Crystal, Symmetry, Case, Theory, Remark, Calculated band gap [eV], experimental value
perovskite KO3U, -, -, r2SCANh, -, 2.61, -
Ag3BaTe3, P63/m, -, HSE06, -, 0.00, -
ordered W1.5Mo1.5Rh, P-4m2, -, HSE06, -, 0.00, -
AcFeO3, Imma, -, HSE06, -, 3.69, -
Fe2O7SrTb2, P42/mnm, -, HSE06, 4f levels left out, 3.82, -
GeSi2O6, Pbcn, -, r2SCAN, -, 4.37, -
BeSSe4Sn4, R3m, on the lattice of BeZn4SSe4, HSE06, -, 0.00, -
Ag2Cl8NiPb, P2/m, -, HSE06, -, 0.00, -
Sc2Se, Cmcm, -, HSE06, -, 0.00, -
skutterudite iridium triantimonide, -, on the r2SCAN structure, r2SCAN0, -, 1.38, -
Ge2Te3, R-3m, -, HSE06, -, 0.00, -
AgO6VW, Cc, -, r2SCAN, -, 1.99, -
AgNiTi4, P4/mmm, -, r2SCAN, -, 0.00, -
Ge2Pb3Se2Te3, Imm2, on the lattice of Pb3Sn2Se2Te3, HSE06, -, 0.96, -
AsCaGa, Pnma, -, HSE06, -, 0.00, -
Hf3NiPt2Zn3, P-62m, -, r2SCAN, -, 0.00, -
Cl2F2Fe, Cmmm, -, HSE06, -, 1.78, -
D019 Ir3Mo (0001), -, 4.4 Å film, r2SCAN+SOC, -, 0.00, -
SrLa2In6, P6/mmm, -, r2SCAN, -, 0.00, -
Ac2Hg5, Cmcm, -, r2SCAN, -, 0.00, -
Fe3GaO9Rh2, R-3c, -, r2SCAN+U, -, 0.80, -
NiO6SrTe, P312, -, DD-RSH-CAM with spin-orbit coupling, -, 4.82, -
lanthanum hafnate (La2Hf2O7), P21, -, HSE06, -, 5.88, "La2Hf2O7 (Fd-3m): band gap = 5.6 eV (film, photoconductivity)"
CaO11Ta4, P6322, -, HSE06, -, 5.16, band gap = 4.4 eV (powder)